Computed values

crystal; space group; system; method; magnetic moment [μ_B/atom]; expt.
GdYSe2F2; P4mm; -; r²SCAN; 0.0; -
tetragonal Co4LaNaP4; P4/mmm; -; r²SCAN; 0.2; -
Y2CoNi; Amm2; -; r²SCAN; 0.0; -
trigonal RuSrO3; P321; -; r²SCAN; 0.0; RuSrO3 (orthorhombic perovskite, Pnma): saturation moment per atom = 0.32 μB (single crystal, magnetization)
orthorhombic Ir5VTi6; Immm; -; r²SCAN; 0.0; -
AgCrZrS4; P2/m; -; r²SCAN; 0.0; -
monoclinic Cu2P3O9; C2/m; -; r²SCAN+U; 0.1; -
rhombohedral SnCu4Te4; R3m; -; r²SCAN+rVV10; 0.0; -
La4MgMo2O12; P-1; -; r²SCAN+U; 0.0; -
monoclinic NpPaCr2O8; C2; -; r²SCAN+U; 0.7; -
CuFe6Ni7; P4/mmm; at 1.5 GPa; OFR2; 1.5; -
monoclinic IrNa2K3O6; C2/m; -; r²SCAN; 0.2; -
orthorhombic AgSr; Cmcm; -; r²SCAN; 0.0; -
D03-ordered AlFe3; -; -; PBEsol; 1.4; saturation moment per atom = 1.3 μB
β-MnNi; -; -; SCAN+rVV10; 2.4; -
monoclinic AgMg6Sc3; P21/m; -; r²SCAN; 0.1; -
monoclinic GaAgTeS; Cc; -; r²SCAN+rVV10; 0.0; -
TiAl; Fd-3m; -; r²SCAN+SOC; 0.7; -
2H-NbSe2; P63/mmc; -; r²SCAN+rVV10; 0.3; -
cubic TiYF6; Fm-3m; (110) in-plane biaxial strain of +1%; PBEsol; 0.1; -
rhombohedral SrAlGeO6B; R-3; -; r²SCAN; 0.0; -
Tl3Re2OCl10; I4/mmm; -; r²SCAN+rVV10; 0.0; -
tetragonal AlPu3; P4mm; (001)-plane biaxial strain: +3.6%, cell clamped out of plane; r²SCAN; 0.0; -
CrMn6Al5; Cmmm; -; r²SCAN; 0.0; -